DFT results

ScAg2Al in Fm-3m by DFT-r2SCAN => N(E) within ~0.2 eV of EF 0.370 states/eV per atom, mean Fermi velocity ⟨vF⟩ 6.211 10⁵ m/s
PbS₂Y in P4/mmm, tetragonal by DFT (LDA) => cell volume per atom 22.5 Å3/atom
1T-RhTe2 in P-3m1 by r2SCAN+rVV10 => exfoliation energy per unit area 44.4 meV Å⁻²
HfMgO₃ in R3c, rhombohedral, neutral oxygen vacancy, 40-atom simulation cell, with respect to the elemental phases by revTPSS (remark: doubtful: it includes the strain energy of another functional's geometry) => defect formation energy 6.83 eV
GdSc2Be3Si3 in P-6m2 by DFT-r2SCAN => cell volume per atom 16.0 Å3/atom
MnO₄Sn in P2/c, monoclinic by DFT-r2SCAN => density 6.31 g/cm3, decomposition energy ΔEd (compound minus competing phases) 47 meV/atom, cohesion energy 4.87 eV per atom
AlSb, external pressure of 4 GPa by DFT-PBEsol => νH 0.322, isotropic aggregate VP 4.924 km s⁻¹, aggregate shear-wave velocity VS 2.522 km s⁻¹, Debye temperature (elastic) 278.6 K [experimental value: AlSb (F-43m) at ambient pressure: Poisson's ratio = 0.26 (polycrystal, 298 K), longitudinal speed of sound = 4.91 km/s, transverse speed of sound = 2.84 km/s; AlSb (zincblende, F-43m) at ambient pressure: Debye temperature = 292 K (300 K)]
B2NAs in P-4m2, +2% biaxial strain in the (001) plane, other dimensions held by optB86b-vdW (remark: doubtful: the gap is so narrow that the bands may be crossed or inverted) => calculated electronic band gap 0.02 eV
Fe₃MoO₂₄S₆ in R3, rhombohedral by DFT-r2SCAN => density 3.10 g/cm3, decomposition energy ΔEd (compound minus competing phases) 8 meV/atom, cohesion energy 4.62 eV per atom
HfIN in P2₁/m, monoclinic by r2SCAN+D4 => lowest optical phonon frequency at Γ 31 cm-1, highest phonon frequency at Γ with the non-analytical term correction 775 cm-1
η-carbide-type Fe₂GeMo₃N by DFT (LDA) => maximum local moment m_max 1.50 Bohr magnetons, net magnetization 0.00 T, magnitude of the spin polarisation of the Fermi-level density of states 0.0 %, energy by which FM order is favored over the best competing order -28 meV per magnetic atom
I₃N₂NaSr₄ in R3m, rhombohedral by DFT-r2SCAN => decomposition energy ΔEd (compound minus competing phases) 23 meV/atom
H₄I₃In₂P in P3m1, trigonal by rev-vdW-DF2 => density 4.37 g/cm3, decomposition energy ΔEd (compound minus competing phases) 40 meV/atom
Br₄K₂Pd in P4/mmm, tetragonal by SevenNet-l3i5 (machine-learned potential) => cell volume per atom 36.2 Å3/atom [experimental value: volume = 33.79 Å³/atom (diffraction)]
Ge₇Hf₆Ni₁₆ in Fm-3m, cubic, substitutional arsenic impurity at the germanium site (site 2 of 2), substituted fraction x = 1/7 by DFT-PBEsol => a-axis lattice constant 11.46 Å, ⟨d⟩ from the doped site to its 8 NNs 2.336 Å, relative change in mean atomic volume -0.031 %
Co₂Ge₄ThZr in Immm, orthorhombic by DFT-r2SCAN => decomposition energy ΔEd (compound minus competing phases) -27 meV/atom, DOS at the Fermi level 0.42 per eV per atom
Al₂BGaN₄ in I-42m, tetragonal, biaxially strained by -0.8% in the (100) plane by HSE06@PBE => calculated minimum direct band gap 4.287 eV
K2W3O9 in P4/mmm by DFT-r2SCAN => density 7.31 g/cm3, cohesion energy 6.00 eV per atom, DOS at the Fermi level 0.16 per eV per atom
CuF₉Li₇ in P1, triclinic by DFT-r2SCAN => maximum local moment m_max 0.76 Bohr magnetons, net magnetization 0.00 T, energy by which FM order is favored over the best competing order -1 meV per magnetic atom
As₄CdLi₄Zn₃ in P-43m, cubic by PET-OMAD-S (machine-learned potential) => VRH shear modulus G 38.21 GPa, Hill-averaged Young's modulus 93.45 GPa, maximum zone-centre vibrational frequency of the computational cell 364.3 cm-1, ΔH_mix relative to LiZnAs (F-43m) and LiCdAs (F-43m) 6.253 meV/atom, νH 0.223, isotropic aggregate VP 4.648 km s⁻¹
BHfIr₃ in Pm-3m, cubic by DFT-r2SCAN => net magnetization 0.00 Bohr magnetons per atom
C₂Na₅NiS in P4/mmm, tetragonal by DFT (LDA) => calculated electronic band gap 0.00 eV
AuRa₃ in P-3m1, trigonal by anisotropic Eliashberg theory in PBEsol => anisotropic Eliashberg Tc 0.0 K
AsMnTl in P4/mmm, tetragonal by DFT-r2SCAN => density 7.81 g/cm3, decomposition energy ΔEd (compound minus competing phases) 40 meV/atom, cohesion energy 3.00 eV per atom, DOS at the Fermi level 0.31 per eV per atom
BaLiMnO₃ in Cmcm, orthorhombic by r2SCAN+U => density 5.36 g/cm3
Cs2O in P-3m1 by a calculation of effective masses (r2SCAN on HSE06+D3's structure, without spin-orbit coupling) => ⟨mh*⟩ 1.54 mₑ, m*_DOS,e 0.39 mₑ, lightest principal electron mass 0.38 mₑ, largest principal value of the conduction-band effective mass tensor 0.43 mₑ, interband spacing to the next-higher band at the electron band edge 1.92 eV, m*_DOS,h 4.97 mₑ
N₂TiZr in P4/mmm, tetragonal, superlattice, 1/1 stacking by DFT-r2SCAN => cell volume per atom 10.9 Å3/atom
AlB2-type B₂Mg in P6/mmm, hexagonal, +1.6% uniaxial deformation along [0001], cell otherwise fixed by DFT-PBEsol => phonon-limited basal-plane resistivity at 300 K 6.382 μΩ cm, phonon-limited electrical resistivity ρc at 300 K 6.299 μΩ cm, electron-phonon coupling constant λ 0.612, electron mean free path (EMFP) at 300 K 18.37 nm [experimental value: unstrained B2Mg (P6/mmm): resistivity = 9.6 μΩ cm (polycrystal, 300 K), electron–phonon coupling constant = 0.9 (by McMillan's formula, from measured Tc and average phonon energy, mu* = 0.1 assumed)]
OsY₃ in Pnma, orthorhombic by PBEsol, Reuss's bound at 300 K => BR (300 K, PBEsol) 67.1 GPa
Ba₂S₆SnZr in P4/mmm, tetragonal by DFT-PBE => calculated electronic band gap 0.00 eV
Al₆Co₂IrNi₃ in Fmmm, orthorhombic, substitutional copper impurity at the nickel site (8-fold site), substituted fraction x = 1/6 by DFT-PBE => N(E) within ~0.4 eV of EF 0.505 states/eV per atom, spin polarization P close to the Fermi level -7.55 %
Ag4I3Cl in Pm-3m by r2SCAN+rVV10 => net magnetization 0.00 Bohr magnetons per atom